Simulation summary

r2SCAN run on LiMgAlF₆ (space group P312) finished: shear elastic modulus = 68.4 GPa, E = 168 GPa
PBEsol run on TiSiC₂ (space group P3m1), under uniaxial strain of -2% in the [0001] direction finished: softest optical mode frequency at q = 0 (negative if unstable) = 207.7 1/cm, average κ_L at 300 K = 86.08 W/(m K), phonon thermal conductivity κ_ph in the plane normal to c at 300 K = 98.40 W/(m K), lattice thermal conductivity in the c direction at 300 K = 61.46 W/(m K), average κ_L at 300 K (isotopically pure) = 91.74 W/(m K)
PBE run on Sc₃NiC₄ (space group Immm) finished: crystallographic density D_x = 4.47 g cm⁻³, decomposition energy (negative if stable) = -18 meV atom⁻¹, crystal binding energy relative to isolated atoms = 6.51 eV atom⁻¹, D(E_F) = 0.27 per eV per atom
r2SCAN+rVV10 run on CaMn₂P₂ (space group P-3m1) finished: largest atomic magnetic moment = 3.82 μB, saturation magnetization = 0.00 T, energetic preference for ferromagnetism over the lowest-lying alternative ordering = -412.5 meV per magnetic atom; vs measured: ordered moment = 4.2 μB (for Mn, give or take 0.5, at a low temperature, by neutron diffraction, on a single crystal)